Simulation summary

| compound | symmetry | case | theory | remark | result | experimental value |
|---|---|---|---|---|---|---|
| amorphous Si0.51B0.25Zr0.24OxNy (N/(N+O) = 0.24) | - | - | r2SCAN+rVV10 | a learned potential made the glass | S_vib at room temperature 1.67 k_B per atom; vibrational zero-point energy 103 meV per atom | - |
| amorphous Fe72Si14P7Ta7 | - | - | DFT-r2SCAN | a learned potential made the glass; some cells are partly ordered | S_vib at room temperature 3.40 k_B per atom; vibrational zero-point energy 40.0 meV per atom | - |
| Rh2YGeP | I4mm, no. 107 | - | PBEsol+DMFT | - | coefficient of the T-linear term in the electronic heat capacity 7.890 mJ/(mol K²) | - |
| CaLaMgAl2Si3O13H | P21/m, no. 11 | - | DFT-r2SCAN | - | molar heat capacity at constant volume at 50 K 33 J/(mol K); molar heat capacity at constant volume at 100 K 114 J/(mol K); molar heat capacity at constant volume at 200 K 260 J/(mol K); molar heat capacity at constant volume at 298 K 352 J/(mol K); molar heat capacity at constant volume at 600 K 473 J/(mol K); molar heat capacity at constant volume at 1000 K 515 J/(mol K) | - |
| AlNbO4 (aluminium niobate) | P2/c, no. 13 | - | DFT-r2SCAN | - | orientation-averaged linear thermal expansion coefficient αL(300 K) 4.355 ppm/K; Grüneisen parameter at room temperature 0.966; heat capacity at constant pressure (300 K) 104.70 J/(mol K); standard entropy at 298.15 K 83.10 J/(mol K) | AlNbO4 (C2/m): heat capacity = 98.88 J/(mol K) (polycrystal, 273 K, DSC) |
| V3WCr | C2/m | - | DFT-r2SCAN | - | energy above the convex hull 50 meV per atom; cohesive energy (E_coh) 5.08 eV/atom; DOS(EF) 1.02 per eV per atom; unenhanced Sommerfeld coefficient γ 12.05 mJ/(mol K²); D_calc 9.67 g/cm³; formation enthalpy with spin-orbit coupling 0.015 eV/atom | - |
| intermetallic Lu3Ru2Al | P4/mmm, no. 123 | -1.2% biaxial strain in the (001) plane | PBEsol+DMFT | - | coefficient of the T-linear term in the electronic heat capacity 7.290 mJ/(mol K²) | - |
| Ni2CoSi (nickel cobalt silicide) | P21/m, no. 11 | - | DFT-r2SCAN | - | energy above the convex hull 108 meV per atom; cohesive energy (E_coh) 4.96 eV/atom; DOS(EF) 0.77 per eV per atom; unenhanced Sommerfeld coefficient γ 7.24 mJ/(mol K²); D_calc 7.99 g/cm³ | - |
| La6As5Te | C2/m, no. 12 | - | r2SCAN+rVV10 | - | energy above the convex hull 0.0 meV per atom; cohesive energy (E_coh) 5.47 eV/atom; DOS(EF) 0.21 per eV per atom; unenhanced Sommerfeld coefficient γ 6.0 mJ/(mol K²); D_calc 6.14 g/cm³; formation enthalpy with spin-orbit coupling -1.872 eV/atom | - |
| Ba3TaO6 (barium tantalum oxide) | C2/m, no. 12 | - | DFT-r2SCAN | - | energy above the convex hull 104 meV per atom; cohesive energy (E_coh) 6.03 eV/atom; DOS(EF) 0.47 per eV per atom; unenhanced Sommerfeld coefficient γ 11.1 mJ/(mol K²); D_calc 6.54 g/cm³; formation enthalpy with spin-orbit coupling -2.915 eV/atom | - |
| Hf39Ni10W51 glass | - | - | DFT-r2SCAN | a learned potential made the glass; some cells are partly ordered | S_vib at room temperature 4.79 k_B per atom; vibrational zero-point energy 24.0 meV per atom | - |
| BaNiZnAs2 (barium nickel zinc arsenide) | I-4m2, no. 119 | - | PBEsol+DMFT | - | coefficient of the T-linear term in the electronic heat capacity 9.935 mJ/(mol K²) | - |
| CaF2-type nickel disilicide (NiSi2) | - | - | r2SCAN, harmonic, at constant volume | - | Cv (r2SCAN, harmonic, T = 298 K) 63.6 J/(mol K) | - |
| Li2CdSb (lithium cadmium antimonide) | Fm-3m, no. 225 | - | DFT-r2SCAN | - | energy above the convex hull 112 meV per atom; cohesive energy (E_coh) 2.13 eV/atom; DOS(EF) 0.24 per eV per atom; unenhanced Sommerfeld coefficient γ 2.20 mJ/(mol K²); D_calc 5.32 g/cm³; formation enthalpy with spin-orbit coupling -0.440 eV/atom | - |
| Ca2Rh5GaSi2 (calcium rhodium gallium silicide) | P4/mbm, no. 127 | - | DFT-r2SCAN | - | energy above the convex hull 24 meV per atom; cohesive energy (E_coh) 5.20 eV/atom; DOS(EF) 0.26 per eV per atom; unenhanced Sommerfeld coefficient γ 6.1 mJ/(mol K²); D_calc 7.60 g/cm³ | - |
| intermetallic BaPt2InSn | P21/m, no. 11 | - | DFT-r2SCAN | - | energy above the convex hull 0.0 meV per atom; cohesive energy (E_coh) 4.66 eV/atom; DOS(EF) 0.57 per eV per atom; unenhanced Sommerfeld coefficient γ 6.70 mJ/(mol K²); D_calc 10.36 g/cm³; formation enthalpy with spin-orbit coupling -0.814 eV/atom | - |
| RbK2Cu2Cl6 (rubidium potassium copper chloride) | C2/m, no. 12 | - | r2SCAN+U+rVV10 | - | energy above the convex hull 74 meV per atom; DOS(EF) 0.42 per eV per atom; unenhanced Sommerfeld coefficient γ 10.8 mJ/(mol K²); D_calc 2.64 g/cm³ | - |
| ScZrFeRh | P4mm | - | DFT-r2SCAN | - | energy above the convex hull 120 meV per atom; cohesive energy (E_coh) 5.45 eV/atom; DOS(EF) 0.30 per eV per atom; unenhanced Sommerfeld coefficient γ 2.84 mJ/(mol K²); D_calc 7.45 g/cm³ | - |
| Ta2MoFe | P4/mmm | - | DFT-r2SCAN | - | energy above the convex hull 55 meV per atom; cohesive energy (E_coh) 6.64 eV/atom; DOS(EF) 0.64 per eV per atom; unenhanced Sommerfeld coefficient γ 6.00 mJ/(mol K²); D_calc 13.75 g/cm³; formation enthalpy with spin-orbit coupling -0.100 eV/atom | - |
| MoGaGe (molybdenum gallium germanide) | Fdd2, no. 43 | - | DFT-r2SCAN | - | energy above the convex hull 31 meV per atom; cohesive energy (E_coh) 4.25 eV/atom; DOS(EF) 0.59 per eV per atom; unenhanced Sommerfeld coefficient γ 4.14 mJ/(mol K²); D_calc 8.76 g/cm³ | - |
| intermetallic NbCoRh | Cmcm, no. 63 | - | DFT-r2SCAN | - | energy above the convex hull 75 meV per atom; cohesive energy (E_coh) 5.77 eV/atom; DOS(EF) 0.78 per eV per atom; unenhanced Sommerfeld coefficient γ 5.55 mJ/(mol K²); D_calc 10.13 g/cm³ | - |
| VPt7Ge2 | I4/mmm | - | DFT-r2SCAN | - | energy above the convex hull 21 meV per atom; cohesive energy (E_coh) 5.69 eV/atom; DOS(EF) 0.50 per eV per atom; unenhanced Sommerfeld coefficient γ 11.7 mJ/(mol K²); D_calc 16.3 g/cm³; formation enthalpy with spin-orbit coupling -0.437 eV/atom | - |
| intermetallic Ti3MnPd4 | P4/mmm, no. 123 | - | PBEsol+DMFT | - | coefficient of the T-linear term in the electronic heat capacity 15.160 mJ/(mol K²) | - |
| PbCaSSe | R3m, no. 160 | - | PET-OMAD-S (machine-learned potential) | - | lowest zone-centre optic mode frequency (negative when imaginary) 64.99 cm^-1; orientation-averaged linear thermal expansion coefficient αL(300 K) 15.04 ppm/K; CTE perpendicular to c at room temperature 37.55 ppm/K; linear expansion coefficient α∥c at room temperature -30.00 ppm/K; Grüneisen parameter at room temperature 1.509; heat capacity at constant pressure (300 K) 97.96 J/(mol K) | - |
| C4H6ClN3Zn | P21/c, no. 14 | - | r2SCAN+rVV10 | - | vib. entropy (50 K) 22 J/(mol K); vib. entropy (100 K) 63 J/(mol K); vib. entropy (200 K) 136 J/(mol K); vib. entropy (298 K) 194 J/(mol K); vib. entropy (600 K) 333 J/(mol K); vib. entropy (1000 K) 471 J/(mol K) | - |
| intermetallic Re5Ni | P4/mmm, no. 123 | - | PBEsol+DMFT | - | coefficient of the T-linear term in the electronic heat capacity 15.048 mJ/(mol K²) | - |
| Heusler GaPd2Sc(110) surface | - | 6.7 Å film | PBEsol+DMFT | - | coefficient of the T-linear term in the electronic heat capacity 6.360 mJ/(mol K²) | - |
| intermetallic Mg6Pd2Au | P-3m1, no. 164 | - | DFT-r2SCAN | - | energy above the convex hull 57 meV per atom; cohesive energy (E_coh) 2.90 eV/atom; DOS(EF) 0.33 per eV per atom; unenhanced Sommerfeld coefficient γ 6.93 mJ/(mol K²); D_calc 5.69 g/cm³; formation enthalpy with spin-orbit coupling -0.473 eV/atom | - |
| Ni2CaSiAs(100) surface | I4mm, no. 107 | 6.0 Å film | PBEsol+DMFT | - | coefficient of the T-linear term in the electronic heat capacity 8.560 mJ/(mol K²) | - |
| U2NiSb4 (uranium nickel antimonide) | P-4m2, no. 115 | - | r2SCAN+rVV10 | - | energy above the convex hull 0.0 meV per atom; cohesive energy (E_coh) 4.59 eV/atom; DOS(EF) 0.49 per eV per atom; unenhanced Sommerfeld coefficient γ 8.12 mJ/(mol K²); D_calc 9.84 g/cm³; formation enthalpy with spin-orbit coupling -0.575 eV/atom | - |
| ZrIr2Si2 (zirconium iridium silicide) | I4/mmm, no. 139 | - | DFT-r2SCAN | - | energy above the convex hull 17 meV per atom; cohesive energy (E_coh) 6.85 eV/atom; DOS(EF) 0.31 per eV per atom; unenhanced Sommerfeld coefficient γ 3.70 mJ/(mol K²); D_calc 11.41 g/cm³; formation enthalpy with spin-orbit coupling -0.982 eV/atom | - |
| SrCuBi | P63/mmc | - | r2SCAN+rVV10 | - | vib. entropy (50 K) 24.0 J/(mol K); vib. entropy (100 K) 60.0 J/(mol K); vib. entropy (200 K) 106.8 J/(mol K); vib. entropy (298 K) 135.6 J/(mol K); vib. entropy (600 K) 187.2 J/(mol K); vib. entropy (1000 K) 225.3 J/(mol K) | - |